{"formula": "trigonal CaScNi2P2", "sg": "P-3m1, No. 164", "xc": "r2SCAN", "formation energy [eV/atom]": -1.15}
{"formula": "triclinic Cu2SiO3", "sg": "P1, No. 1", "xc": "r2SCAN", "formation energy [eV/atom]": -1.72}
{"formula": "triclinic SrAgI5Br", "sg": "P1, No. 1", "xc": "PBEsol", "formation energy [eV/atom]": -0.89}
{"formula": "orthorhombic CaMg14ZnO16", "sg": "Pmmm, No. 47", "xc": "r2SCAN", "formation energy [eV/atom]": -2.86}
{"formula": "orthorhombic V4MoRu3", "sg": "Pmmm, No. 47", "xc": "r2SCAN", "formation energy [eV/atom]": -0.31}
{"formula": "rhombohedral W2ReC3", "sg": "R32, No. 155", "xc": "r2SCAN", "formation energy [eV/atom]": -0.10}
{"formula": "CaScMg4Cu4", "sg": "P-1", "xc": "LDA", "formation energy [eV/atom]": -0.05}
{"formula": "rhombohedral Pb3Te4", "sg": "R-3m, No. 166", "xc": "HSE06", "remark": "doubtful: it includes the strain energy of another functional's geometry", "formation energy [eV/atom]": -0.24}
{"formula": "triclinic TlIrH2Cl8", "sg": "P-1, No. 2", "xc": "r2SCAN+rVV10", "formation energy [eV/atom]": -0.77}
{"formula": "rhombohedral Sc2In2O", "sg": "R-3m, No. 166", "xc": "rVV10", "remark": "doubtful: it includes the strain energy of another functional's geometry", "formation energy [eV/atom]": -1.36}
{"formula": "η-TiNi3", "sg": "P63/mmc", "xc": "PET-OMATPES (a learned potential that was trained on r2SCAN), at its own relaxed structure and not DFT's", "formation energy [eV/atom]": -0.46, "expt.": "formation enthalpy = -169 kJ/mol (by direct synthesis calorimetry)"}
{"formula": "KGe(CO3)(PO4)", "sg": "P21", "xc": "r2SCAN", "formation energy [eV/atom]": -1.99}
{"formula": "monoclinic C2H6N6", "sg": "P21/c, No. 14", "xc": "r2SCAN+rVV10", "formation energy [eV/atom]": 0.05}
{"formula": "orthorhombic InGeBi", "sg": "Pnma, No. 62", "xc": "r2SCAN+rVV10", "formation energy [eV/atom]": 0.24}
{"formula": "tetragonal PmP2O6Br", "sg": "I4/mmm, No. 139", "xc": "r2SCAN+rVV10", "formation energy [eV/atom]": -2.46}
{"formula": "cubic Na3SrTa4O12", "sg": "Im-3, No. 204", "xc": "r2SCAN", "formation energy [eV/atom]": -2.98}